DFT results

Q: What does DFT-r2SCAN give for Mg1 Se4 Zn3 in P-4m2 (at the lattice parameters of MgZn$_3$S$_4$)?
A: The lowest zone-centre optic mode frequency (negative when imaginary) is 35.68 cm-1, the average high-frequency dielectric constant is 5.763, the zero-frequency electronic refractive index (directional average) is 2.401 and the birefringence (n$_e$ − n$_o$) is -0.027.

Q: What does DFT-r2SCAN give for Dy3 Ga2 Ni6 in Im-3m?
A: The σ$_{abs}$/V for a small spherical nanoparticle in water at λ = 400–700 nm is 18 μm²/μm³ and the σ$_{abs}$/V for a small spherical nanoparticle in water at λ = 700–1350 nm is 4.1 μm²/μm³.

As measured, unstrained Cu4O3 (I41/amd) has an ordered moment of 0.46 μB (single crystal, for Cu, single-crystal neutron diffraction).
Task: estimate the DFT-r2SCAN result for paramelaconite (Cu$_4$O$_3$) (biaxially strained by -0.8% in the (110) plane).
Answer: highest spin moment of any atom 0.625 μ_B, energy relative to the unstrained structure 0.538 meV/atom and average in-plane stress (tensile positive) -0.886 GPa

Task: estimate the DFT-r2SCAN result for Ba1 In1 Rh1 in P2$_1$3.
Answer: σ$_{abs}$/V for a small spherical nanoparticle in water at λ = 400–700 nm 24 μm²/μm³ and σ$_{abs}$/V for a small spherical nanoparticle in water at λ = 700–1350 nm 6.7 μm²/μm³

Task: estimate the DFT-HSE06 result for Co2 Ge2 Ni1 Pt1 in Pmm2 (remark: doubtful: the cell isn't fully relaxed).
Answer: volume per atom 13.6 A^3/atom

Task: estimate the r2SCAN+rVV10 result for Ba6 N2 Te3 in R-3c (calculated at 300 K).
Answer: median mean free path of heat carriers 13 nm, median v$_g$ of heat-carrying phonons 1.9 km s⁻¹ and median relaxation time of heat-carrying phonons 7.1 ps

Q: What does DFT-r2SCAN give for Au3 Ca3 Ge1 in C2/m?
A: The Ca-3d N(E$_F$) per eV per Ca atom is 0.35, the Au-5d N(E$_F$) per eV per Au atom is 0.070, the Ge-4s N(E$_F$) per eV per Ge atom is 0.031 and the Ge-4p N(E$_F$) per eV per Ge atom is 0.75.

Q: What does a switching path (energies and Berry phases in r2SCAN) give for MgZnO2 in Pna21?
A: The intrinsic coercive field is 17.7 MV/cm.

Task: estimate the r2SCAN+rVV10 result for Bi12 Pd4 Sr1 in Im-3.
Answer: real relative permittivity (n² − k²) at 633 nm -10 and imaginary dielectric function ε$_2$(633 nm) 22

Q: What does DFT-r2SCAN give for Co6 Ho7 Sn23 in P-3m1?
A: The L* is 81, the CIE 1976 a* coordinate is 0.00, the CIELAB b* (+ yellow, − blue) is 1 and the CIELAB chroma is 1.

Q: What does r2SCAN+rVV10 give for tetragonal BaHfN$_2$ (001)/cubic Ge (100)?
A: The shortest nearest-neighbor distance across the interface is 2.00 Å and the dipole potential step across the interface is -4.74 eV.

Q: What does r2SCAN+rVV10 give for cubic TiPtGe (100)/monoclinic Ga$_2$O$_3$ (100)?
A: The interfacial work of separation is 0.84 J/m², the shortest nearest-neighbor distance across the interface is 2.30 Å and the dipole potential step across the interface is 0.21 eV.

Q: What does DFT-r2SCAN give for neutral Va$_{Se}$ in stannite CZGSe (at the Se-rich extreme)?
A: The unrelaxed defect formation energy is 3.20 eV and the change in net magnetisation is 0.0 μ_B.

Task: estimate the DFT-r2SCAN result for B4 Ta1 V1 in Pmma.
Answer: DOS near E$_F$ (about ±0.4 eV) 0.384 states/eV per atom, shear modulus (VRH average) 227.9 GPa, Hill-averaged Young's modulus 546.5 GPa, ν (Hill average) 0.199, polycrystalline P-wave velocity 8.233 km s⁻¹ and v$_t$ (polycrystal) 5.046 km s⁻¹

Q: What does DFT-r2SCAN give for Ag1 Mg5 Y6 in Cmmm?
A: The Y-4d N(E$_F$) per eV per Y atom is 1.56 and the Ag-4d N(E$_F$) per eV per Ag atom is 0.12.

Q: What does DFT-PBEsol give for Te substituting for As (site 2 of 2) in Ga3As2Sb in P31m (1 in 12) (remark: doubtful)?
A: The substitution energy is 0.46 eV.